First-principles data

[r2SCAN+U] orthorhombic LiNiAsO4 (Pnma, orthorhombic), evaluated at temperature T = 300 K: median phonon MFP for thermal transport = 27 nm, median group velocity of heat-carrying phonons = 3.4 km/s, τ_median of heat-conducting phonons = 7.2 ps
[r2SCAN+rVV10] trigonal MgCl2(0001)/tetragonal AuI(001) interface: ideal work of separation = 0.17 J/m², smallest cross-interface atomic separation = 3.74 Å, interfacial dipole = 0.01 eV
[PET-OMat-S (machine-learned potential)] orthorhombic HfCrPt4 (Pmmm, orthorhombic), in the unit cell of HfMoPt4: lowest zone-center optical phonon frequency (negative if imaginary) = 55.55 cm-1
[r2SCAN] KNaS2O7 (P-1): ΔE_hull = 0.0 meV per atom, cohesive energy Ec = 4.30 eV atom⁻¹, ρ = 2.59 g cm⁻³
[r2SCAN] tetragonal VCuZn2 (P4/mmm, tetragonal): ε″ (interband, 0.5 eV) = 31, ε″ (interband, 0.75 eV) = 14, ε″ (interband, 1 eV) = 15, ε″ (interband, 1.25 eV) = 20, ε″ (interband, 1.5 eV) = 27, ε″ (interband, 2 eV) = 24
[r2SCAN] orthorhombic AgAlO2: mean atomic volume = 12.7 Å3/atom [observed: volume 12.73 Å³/atom (diffraction)]
[r2SCAN] cubic Ni7Ir (Fm-3m, cubic): lattice mismatch strain on Si(111) (best symmetry-preserving match) = 11.4 %, MCIA on the silicon (111) substrate for mismatch up to 2% = 90 Å², epitaxial strain on Si(111) (best simple symmetry-preserving lattice match) = 23.2 %, misfit strain for the best simple lattice match to Si(111) = 15.9 %
[PBEsol+DMFT] trigonal LiMn3S4F2 (P-3m1, trigonal), +2% strain along [11-20], no Poisson relaxation: calculated band gap = 0.00 eV
[r2SCAN] tetragonal Pt5Ni (P4/mmm, tetragonal), spins antiparallel between neighbouring (100) planes: calculated band gap = 0.00 eV
[HSE06] Sr2TeF2 (I4/mmm), F on Te's site: E(+/0) - E_VBM = 2.30 eV, E_CBM - E(+/0) = 0.82 eV, E(0/-) - E_VBM = 2.93 eV, E_CBM - E(0/-) = 0.19 eV
[PET-MAD-S 1.6 (machine-learned potential)] hexagonal SnMoTe4 (P-6m2, hexagonal), neutral H_i, relative to the pure elements, supercell of 24 atoms (remark: doubtful: it includes the strain energy of another functional's geometry): defect formation energy = 0.87 eV
[r2SCAN with HSE06 band edges] AuIr/amorphous SiO2 interface (remark: a learned potential made the glass; doubtful): Schottky barrier height for holes = 4.54 eV
[MACE-MPA-0 (machine-learned potential)] trigonal AuPd2InSn4 (P-3m1, trigonal): Voigt–Reuss–Hill shear modulus = 17.87 GPa, Hill-averaged Young's modulus = 49.27 GPa, second-order elastic constant C11 = 85.87 GPa, second-order elastic constant C12 = 60.51 GPa, second-order elastic constant C13 = 50.38 GPa, second-order elastic constant C33 = 116.9 GPa
[r2SCAN] monoclinic Na2S4O6·2H2O (C2, monoclinic): NLO coefficient d_powder = 0.29 pm/V, max. d_SHG (all polarizations parallel) = 0.48 pm/V, Miller's rule coefficient Δ = 0.081 pm/V
[r2SCAN+rVV10] tetragonal La5Sn2OSe (P4/mmm, tetragonal): mean atomic volume = 29.8 Å3/atom
[r2SCAN+rVV10] trigonal ordered Cs1.5K0.5NaAs (P3m1, trigonal): electric field gradient Vzz at K = 0.44 ×10²¹ V/m², K quadrupolar asymmetry parameter ηQ = 0.00, magnitude of the K quadrupole coupling constant = 0.635 MHz, highest-frequency K NQR line = 0.317 MHz
[r2SCAN+rVV10 with HSE06 band edges] anti-Ruddlesden-Popper Ca4Sb2O, Se_Sb, under the most favorable growth conditions for the defect: defect formation energy E^f for a mid-gap Fermi level = 0.02 eV
[r2SCAN+rVV10 with HSE06 band edges] tetragonal ThOTe(001)/tetragonal ThOS(001) interface: valence band step from ThOS to ThOTe = 1.21 eV, conduction band step from ThOS to ThOTe = -0.10 eV
[r2SCAN] tetragonal Nb2Rh9Pd (P4/mmm, tetragonal): CIE 1976 lightness = 86, redness (a*) = -1, b* = 3, chroma C* = 3
[r2SCAN with HSE06 band edges] O-terminated diamond(001) contacted by Ta2Si (remark: this method failed its lab check): Schottky barrier height for electrons = 3.18 eV, Schottky barrier height for holes = 2.11 eV
[r2SCAN] orthorhombic TaRu2P (Pnma, orthorhombic): free-carrier plasma frequency = 2.12 eV, root-mean-square Fermi velocity = 2.87 ×10⁵ m/s, resistivity–mean free path product (ρλ) = 32.3 ×10⁻¹⁶ Ω m², ωp,min = 1.95 eV, ħω_p (max) = 2.34 eV, resistivity–mean free path product along the best axis = 26.6 ×10⁻¹⁶ Ω m²
[PBEsol] Au2AgCu2Sn2 (C2/m) (remark: doubtful): DOS within ~0.2 eV of EF = 0.328 states/eV per atom
[r2SCAN] cubic Ca3Ru4Sn4 (I-43m, cubic): intensity reflection coefficient at 450 nm = 45 %, intensity reflection coefficient at 550 nm = 38 %, intensity reflection coefficient at 633 nm = 49 %, intensity reflection coefficient at 650 nm = 50 %
[r2SCAN] monoclinic Sr3PdIrO6 (C2/c, monoclinic): ⟨q_Bader⟩(Sr) = 1.60 e, ⟨q_Bader⟩(Pd) = 0.73 e, ⟨q_Bader⟩(Ir) = 1.63 e, ⟨q_Bader⟩(O) = -1.19 e
[r2SCAN+rVV10] (10-1)-oriented monoclinic Bi3SbSe3 surface (P2_1/m, monoclinic), outermost layer Bi, subsurface Sb, from the bulk band edges: surface ionization potential = 4.91 eV
[r2SCAN] rhombohedral ordered Hg0.8Zn0.2Se (R3m, rhombohedral): r2SCAN electron-phonon coupling constant λ at a doping of 0.1 holes per atom = 0.27, logarithmic average phonon frequency ω_log at 0.1 holes per atom in r2SCAN = 4.4 meV, anisotropic Tc at a doping of 0.1 holes per atom (r2SCAN) = 0.0 K, superconducting critical temperature Tc at a hole concentration of 0.1 per atom in r2SCAN = 0.0 K
[HSE06] Ba2OS (Pnma): calculated band gap = 3.29 eV
[MACE-MPA-0 (machine-learned potential)] CaAl4O7 (C2/c): formation enthalpy = -3.22 eV atom⁻¹ [observed: formation enthalpy -4023 kJ/mol (monoclinic)]
[HSE06 with spin–orbit coupling] rhombohedral HgGa2Se2 (R-3m, rhombohedral), electron carriers: peak thermoelectric power factor per relaxation time at 300 K = 9.5 ×10¹⁰ W/(m K² s), peak thermoelectric power factor per relaxation time at 600 K = 36 ×10¹⁰ W/(m K² s), peak thermoelectric power factor per relaxation time at 900 K = 74 ×10¹⁰ W/(m K² s)
[r2SCAN shifted to the HSE06 gap] hexagonal CoAuS2 (P6_3/mmc, hexagonal): refractive index perpendicular to the c axis at 589 nm = 3.77, real part of the refractive index for E ∥ c at 589 nm = 4.02
[r2SCAN] trigonal Sr3Al2HfO9 (P-3m1, trigonal): volume dependence of the magnetic moment, ∂ln m/∂ln V = 0.22, hydrostatic bulk modulus = 164 GPa
[r2SCAN] monoclinic Cs3HgF6 (P2_1/c, monoclinic): magnetization M = 0.00 μB per atom